{"formula": "Sc3RuGa3Sn2", "sg": "P-62m", "xc": "DFT-r2SCAN", "convex hull distance ΔE_hull [meV per atom]": 35, "cohesive energy [eV per atom]": 4.33, "total DOS at the Fermi energy [per eV per atom]": 0.26, "γ_bare [mJ/(mol K²)]": 5.49, "D_calc [g/cm³]": 6.42, "DFT+SOC formation energy [eV per atom]": -0.616}
{"formula": "alpha-Ti2Se", "xc": "DFT-r2SCAN", "constant-volume heat capacity at 50 K [J/(mol K)]": 10.8, "constant-volume heat capacity at 100 K [J/(mol K)]": 37.2, "constant-volume heat capacity at 200 K [J/(mol K)]": 61.2, "constant-volume heat capacity at 298 K [J/(mol K)]": 68.1, "constant-volume heat capacity at 600 K [J/(mol K)]": 73.2, "constant-volume heat capacity at 1000 K [J/(mol K)]": 74.1}
{"formula": "tetragonal intermetallic MgZr2Ti", "sg": "P4/mmm, tetragonal", "xc": "PBEsol+DMFT", "electronic specific heat coefficient C_el/T [mJ/(mol K²)]": 8.744}
{"formula": "trigonal palladium ditelluride (PdTe2)", "sg": "P-3m1, trigonal", "xc": "PBEsol+DMFT", "electronic specific heat coefficient C_el/T [mJ/(mol K²)]": 3.510, "experiment": "Sommerfeld coefficient 6 mJ/(mol K²) (from 0.4 to 3 K, from the normal state's heat capacity, on a single crystal)"}
{"formula": "orthorhombic ZrPdSi (zirconium palladium silicide)", "sg": "Pnma, orthorhombic", "xc": "DFT-r2SCAN", "constant-volume heat capacity at 50 K [J/(mol K)]": 14.4, "constant-volume heat capacity at 100 K [J/(mol K)]": 39.0, "constant-volume heat capacity at 200 K [J/(mol K)]": 60.9, "constant-volume heat capacity at 298 K [J/(mol K)]": 67.8, "constant-volume heat capacity at 600 K [J/(mol K)]": 72.9, "constant-volume heat capacity at 1000 K [J/(mol K)]": 74.1}
{"formula": "orthorhombic Ca3Ga2P4 (calcium gallium phosphide)", "sg": "Pnnm, orthorhombic", "xc": "DFT-r2SCAN", "S_vib(50 K) [J/(mol K)]": 18.0, "S_vib(100 K) [J/(mol K)]": 72.0, "S_vib(200 K) [J/(mol K)]": 178.2, "S_vib(298 K) [J/(mol K)]": 256.5, "S_vib(600 K) [J/(mol K)]": 405.0, "S_vib(1000 K) [J/(mol K)]": 518.4}
{"formula": "monoclinic Mg2Fe2Ge2N", "sg": "C2/m, monoclinic", "case": "+0.5% biaxial strain in the (010) plane", "xc": "PBEsol+DMFT", "electronic specific heat coefficient C_el/T [mJ/(mol K²)]": 12.131}
{"formula": "hexagonal SnNbSe2 (tin niobium selenide)", "sg": "P63/mmc, hexagonal", "xc": "DFT-r2SCAN", "convex hull distance ΔE_hull [meV per atom]": 23, "cohesive energy [eV per atom]": 4.44, "total DOS at the Fermi energy [per eV per atom]": 0.30, "γ_bare [mJ/(mol K²)]": 2.80, "D_calc [g/cm³]": 6.47, "DFT+SOC formation energy [eV per atom]": -0.753}
{"formula": "monoclinic Sr2(SeO4)F2", "sg": "C2/c, monoclinic", "xc": "DFT-r2SCAN", "constant-volume heat capacity at 50 K [J/(mol K)]": 40.5, "constant-volume heat capacity at 100 K [J/(mol K)]": 95.4, "constant-volume heat capacity at 200 K [J/(mol K)]": 153.0, "constant-volume heat capacity at 298 K [J/(mol K)]": 179.1, "constant-volume heat capacity at 600 K [J/(mol K)]": 208.8, "constant-volume heat capacity at 1000 K [J/(mol K)]": 218.7}
{"formula": "LiSi3As3", "sg": "C2/m", "case": "element: Li", "xc": "r²SCAN+rVV10, harmonic", "band-edge frequency ratio f_upper/f_lower of the first phononic bandgap calculated with r2SCAN (1 if no gap exists)": 1.06, "zero-point energy (r2SCAN) [meV per atom]": 47.3, "vibrational entropy S_vib at 298 K (r2SCAN) [J/(mol K)]": 186.9, "centroid of the Li-projected phonon DOS calculated with r2SCAN [cm-1]": 256, "mean force constant of Li (r2SCAN) [N/m]": 29, "RMS displacement of Li along one axis at 0 K (r2SCAN) [Å]": 0.1058}
{"formula": "monoclinic Ag2InGaTe2Se2", "sg": "C2, monoclinic", "xc": "r²SCAN+rVV10, harmonic, at constant volume", "harmonic heat capacity C_V at 298 K (r2SCAN) [J/(mol K)]": 192.8}
{"formula": "tetragonal Nd2AlO3N", "sg": "I4mm, tetragonal", "xc": "DFT-r2SCAN", "S_vib(50 K) [J/(mol K)]": 8.4, "S_vib(100 K) [J/(mol K)]": 33.6, "S_vib(200 K) [J/(mol K)]": 90.3, "S_vib(298 K) [J/(mol K)]": 139.3, "S_vib(600 K) [J/(mol K)]": 245.0, "S_vib(1000 K) [J/(mol K)]": 330.4}